Calculated properties

CeMg2Hg [P4/nmm] was studied in r²SCAN, where its D_calc equals 6.42 g/cm3, its cohesion energy equals 2.27 eV atom⁻¹ and its Fermi-level density of states equals 0.50 per eV per atom.
Within PBEsol, Sm3Hg5 [Cmcm] is found to have a D_calc of 12.26 g/cm3 and a Fermi-level density of states of 0.65 per eV per atom.
Within PBE, AgGaSeS [P21/c] is found to have a D_calc of 5.41 g/cm3, a cohesion energy of 3.11 eV atom⁻¹ and a Fermi-level density of states of 0.01 per eV per atom.
Within r2SCAN+rVV10, Rb3Ag3Nb2S8 [C2] is found to have a D_calc of 3.84 g/cm3, an energy above the convex hull of competing phases of -2 meV/atom and a cohesion energy of 4.17 eV atom⁻¹.
Within r²SCAN, NiH [F-43m] is found to have a D_calc of 7.27 g/cm3, a cohesion energy of 3.51 eV atom⁻¹ and a Fermi-level density of states of 0.356 per eV per atom.
Within r²SCAN, Li5Ni2NbO8 [P2] is found to have a D_calc of 4.40 g/cm3, an energy above the convex hull of competing phases of 43 meV/atom and a cohesion energy of 4.95 eV atom⁻¹.
LaV2OF5 [Fdd2] was studied in r²SCAN, where its D_calc equals 4.47 g/cm3, its energy above the convex hull of competing phases equals 165 meV/atom and its cohesion energy equals 5.63 eV atom⁻¹.
Cs2Ba(TeO3)2 [R-3m] was studied in r2SCAN+rVV10, where its D_calc equals 4.98 g/cm3, its energy above the convex hull of competing phases equals 35 meV/atom and its cohesion energy equals 4.20 eV atom⁻¹.
Within r2SCAN+rVV10, Zn5Sb2Br4 [P31m] is found to have a D_calc of 4.42 g/cm3, an energy above the convex hull of competing phases of 54 meV/atom and a cohesion energy of 2.33 eV atom⁻¹.
In experiments on ZnSe (P63mc), the density is 5.26 g/cm³ (wurtzite, 300 K) and a = 4.003, c = 6.54 Å (single crystal). 2H-ZnSe was studied in r²SCAN, where its D_calc equals 5.269 g/cm3, its ⟨d_NN⟩ equals 2.452 Å, its lattice parameter a equals 3.998 Å, its lattice constant c equals 6.571 Å and its minimum nearest-neighbour distance for Zn equals 2.452 Å.
ScNiAl5 [P4/mmm] was studied in r²SCAN, where its D_calc equals 3.52 g/cm3, its energy above the convex hull of competing phases equals 11 meV/atom, its cohesion energy equals 4.31 eV atom⁻¹ and its Fermi-level density of states equals 0.29 per eV per atom.
BiInO3 [Pna21] was studied in r2SCAN+rVV10, where its D_calc equals 8.87 g/cm3, its energy above the convex hull of competing phases equals 20 meV/atom and its cohesion energy equals 4.36 eV atom⁻¹.